When AcNp2F11 (Ibam) is calculated with r²SCAN+U, the electrons per atom (filled shells, Np 5f) is 3.6, the band centre from the valence band top (filled shells, Np 5f) is -0.74 eV, the electrons per atom (filled shells, F 2p) is 5.4 and the band centre from the valence band top (filled shells, F 2p) is -3.37 eV.
When GaAs (+2.25% shear, axes [001] and [110]) is calculated with r2SCAN, the energy relative to the unstrained cell is 2.169 meV/atom and the shear stress is 1.358 GPa.
When ZnAg₂F₆ (#14) is calculated with r2SCAN, the largest spin moment within a sphere is 0.52 μB and the best other order less best altermagnet is -7.3 meV per magnetic atom.
When the (001) surface of GdCoAl4 (Pmma) is calculated with r2SCAN, the work function is 3.6 eV.
When LaAuCdSb2 (P3m1) is calculated with AM05, the calculated band gap is 0.3 eV.
When LTO NiLa₂O₄ is calculated with HSE06, the calculated band gap is 3.4 eV. Experimentally, it has an optical gap of 4.0 eV (for charge-transfer excitations, at an unstated temperature).
When SnCuNi₂ (#139) (biaxially strained by +2% in the (001) plane) is calculated with PET-MAD-S 1.6 (machine-learned potential), the lowest optical phonon at the zone centre (negative if imaginary) is 144.3 cm⁻¹.
We ran HSE06 with r²SCAN's spin-orbit shift on monolayer SnSe₂ stacked on monolayer WTe₂ (remark: unreliable, as it has next to no gap) and found that its calculated lower sheet's gap is 1.14 eV and its calculated upper sheet's gap is 1.45 eV.
We ran r2SCAN on Sr3Ga8 (Immm) and found that its interband ε2 (3 eV) is 14 and its interband ε2 (5 eV) is 6.0.
We ran PBEsol+DMFT on MnPd2In (Fm-3m) (+1.5% biaxial strain in the (001) plane) and found that its calculated band gap is 0.0 eV.
When Bi₂Mn₂CaSrH₂ (#51) is calculated with HSE06, the volume is 22 Å³/atom.
We ran r2SCAN on HfTmF₇ (#4) (remark: 4f levels left out) and found that its calculated least direct gap is 7.61 eV, its calculated band gap with spin-orbit coupling is 7.51 eV and its calculated least direct gap with spin-orbit coupling is 7.53 eV.
When kesterite SnZnAg₂S₄ (temp. 300 K) is calculated with r2SCAN, the lattice thermal conductivity is 0.82 W/(m K), the isotopically pure lattice thermal conductivity is 0.82 W/(m K), the lattice thermal conductivity in 100 nm grains is 0.67 W/(m K), the lattice thermal diffusivity is 0.49 mm²/s, the isochoric heat capacity is 1.66 MJ/(m³ K) and the heat capacity weighted anharmonic linewidth percent of frequency is 3.5.
When LaTlSe₂ (#194) is calculated with HSE06, the calculated least direct gap is 2.80 eV, the calculated band gap with spin-orbit coupling is 2.16 eV and the calculated least direct gap with spin-orbit coupling is 2.77 eV.
We ran r²SCAN+rVV10 on Cd₂HgTe₃ (#36) and found that its hole mass (along b) is 0.69 m_e, its hole mass (along a) is 0.69 m_e and its hole mass (along c) is 1.0 m_e.
We ran r2SCAN on InSc₄ (#87) and found that its interband ε2 (0.5 eV) is 56, its interband ε2 (0.75 eV) is 39, its interband ε2 (1 eV) is 28, its interband ε2 (1.25 eV) is 29, its interband ε2 (1.5 eV) is 25 and its interband ε2 (2 eV) is 19.